DFT results

| crystal | space group | case | theory | result | experiment |
|---|---|---|---|---|---|
| tantalum disulphide (TaS2) | R-3m, No. 166 | two-dimensional crystal, 1 layer | rev-vdW-DF2 | cleavage energy E_cl 0.40 J/m2 | - |
| Ge5 I2 Te4 | Cm, No. 8 | - | vdW-DF-cx | net spin moment 0.00 μ_B/atom | - |
| Ba1 H5 Na1 Pt1 | Imm2, No. 44 | - | GGA-PBEsol | minimum principal converse piezoelectric coefficient d with the field along the polar axis -12.3 pC/N; largest transverse piezoelectric stress coefficient e31,f of a film clamped in plane 0.62 C/m2; maximum piezoelectric energy-harvesting FOM (e31,f)²/(ε_0ε_r) 3.6 GPa | - |
| Ag1 Cs1 O1 | I4/mmm, No. 139 | temperature: 300 | Boltzmann equation in PET-MAD, on a structure that the potential relaxed and DFT didn't | isotropic average of the lattice thermal conductivity κ_l at 300 K from MLP-based BTE calculations 0.99 W m⁻¹ K⁻¹; κ_ph at 300 K along the most thermally conductive direction, from the BTE using a machine learning potential (MLP) 1.11 W m⁻¹ K⁻¹; Boltzmann-transport lattice thermal conductivity κ_l along the poorest-conducting direction at 300 K from a machine-learned force field 0.93 W m⁻¹ K⁻¹; ratio of maximum to minimum directional lattice thermal conductivity at 300 K from the Boltzmann transport equation with a machine learning interatomic potential 1.19; average lattice thermal conductivity without isotope scattering at 300 K from the Boltzmann transport equation with a machine-learned interatomic potential 0.99 W m⁻¹ K⁻¹; average phonon broadening relative to mode frequency at 300 K from the BTE with a machine-learning force field 4.6 % | - |
| I1 K2 Mn1 O6 | I4/mmm, No. 139 | - | r²SCAN | site magnetic moment (max.) 3.23 μ_B; spontaneous magnetization 0.38 T; energy gain of the FM state over the most stable alternative spin configuration 8 meV per magnetic atom | - |
| Pd2 Sc1 Y1 | Fm-3m, No. 225 | - | r²SCAN | mean atomic volume 19.7 Å³ per atom | - |
| iridium(IV) oxide (IrO2) | P42/mnm, No. 136 | - | r²SCAN | phonon contribution to the basal-plane electrical resistivity at 300 K 7.436 μΩ·cm; c-axis resistivity due to electron-phonon scattering at 300 K 12.46 μΩ·cm; electron-phonon coupling strength λ 0.168; electron MFP at 300 K 15.40 nm | resistivity = 28 μΩ cm (rutile, single crystal, in the basal plane, 300 K, resistivity), resistivity = 49 μΩ cm (rutile, single crystal, along c, 300 K, resistivity) |
| lead hafnium oxide (PbHfO3) | R3c, No. 161 | - | r²SCAN | net spin moment 0.00 μ_B/atom | - |